Computed values

r²SCAN+rVV10 shifted to the HSE06 gap run on GdBiO2Br2 (space group P4mm, No. 99) finished: refractive index at long wavelengths = 2.27, electronic permittivity = 5.14, refractive index at 589 nm = 2.35, birefringence at long wavelengths = 0.124, birefringence at 589 nm = 0.137, Abbe number = 21
hybrid DFT (HSE06) run on GeS2 (space group I-42d, No. 122), hydrogen interstitial defect (H_i) finished: transition level above valence band (+1/-1) = 2.30 eV, transition level below conduction band (+1/-1) = 1.40 eV
r²SCAN+U run on NaFeF3 (space group Cmcm) finished: largest spin moment within a sphere = 3.47 μB, mean spin splitting in the top 1 eV of filled states = 0.000 eV, mean spin splitting in the bottom 1 eV of empty states = 0.003 eV, best other order less best altermagnet = 0.0 meV per magnetic atom [lab value: NaFeF3 (Pnma): ordered moment 4.25 μB (for Fe, at 2 K, by neutron diffraction, on a powder)]
r²SCAN+rVV10 with HSE06 band edges run on In2Te2Se (space group Cc), Se vacancy finished: zero phonon line (hole capture at charge -1) = 1.48 eV, relaxation energy (hole capture at charge -1) = 0.34 eV, mean phonon energy (hole capture at charge -1) = 11 meV, lower bound on the Huang Rhys factor (hole capture at charge -1) = 32.0, classical barrier to nonradiative capture (hole capture at charge -1) = 0.96 eV, emission peak if radiative (hole capture at charge -1) = 1.14 eV
r²SCAN+U run on MoSiP3O11 (space group R-3c, No. 167) finished: mean Bader charge (Mo) = 2.16 e, mean Bader charge (Si) = 3.37 e, mean Bader charge (P) = 3.90 e, mean Bader charge (O) = -1.57 e
DFT (r2SCAN) run on (01-1)-oriented triclinic KGdMo2O8 surface, O termination above O and 2 O finished: surface energy = 0.42 J/m²
r²SCAN+rVV10 run on MgGaBi (space group Pnma, No. 62) finished: states at Fermi level with spin-orbit coupling = 0.16 per eV per atom
DFT (r2SCAN) run on inverse spinel CuGa2O4 (space group Imma, No. 74), absolute temperature 600 K finished: frequency below which heat is carried in 100 nm grains (50%) = 95 cm-1, frequency below which heat is carried in 100 nm grains (90%) = 265 cm-1